Compound & Symmetry & System & expt. & Method & Remark & Mean atomic volume [Å³/atom] \\
\hline
tetragonal SmOBr & #129 & - & volume = 20.50 Å³/atom (diffraction) & HSE & doubtful: it relaxed to a cell whose proportions differ from the given one's by over 8% & 23.1 \\
monoclinic Y2GeTe4 & #5 & - & - & r2SCAN+rVV10 & - & 32.5 \\
tetragonal Pt3Cr2 & #139 & - & - & GGA-PBEsol & - & 13.5 \\
1T-GeI2 & - & - & GeI2 (P-6m2): volume = 32.94 Å³/atom (diffraction) & optB88-vdW & - & 36.4 \\
Nb2Ag & I4/mmm & - & - & MACE-MPA-0 (machine-learned potential) & - & 18.0 \\
triclinic Ca2Bi2P3O12Cl & #1 & - & - & r2SCAN+rVV10 & - & 14.4 \\
monoclinic Ir3RhCr & #8 & - & - & r²SCAN & - & 13.8 \\
orthorhombic AuCu14Pt & #38 & - & - & r²SCAN & - & 12.2 \\
tetragonal Ni2MgO4 & #141 & - & - & r2SCAN+U & - & 10.0 \\
tetragonal Y5LaCa2Te8 & #123 & - & - & r2SCAN+rVV10 & - & 30.1 \\
chalcopyrite MgSiAs2 & I-42d & - & - & r²SCAN & - & 23.4 \\
tetragonal PdCsC2N2Br & #139 & at 2 gigapascals & - & GGA-PBEsol & - & 22.5 \\
orthorhombic Pd5Zr & #65 & - & - & r²SCAN & - & 15.7 \\
hexagonal PdScB & #189 & - & - & r²SCAN & - & 13.5 \\
trigonal Mo2Zn3N4 & #156 & - & - & r²SCAN & - & 11.0 \\
SrAu2Ga2 & P4/nmm & - & - & r²SCAN & - & 21.4 \\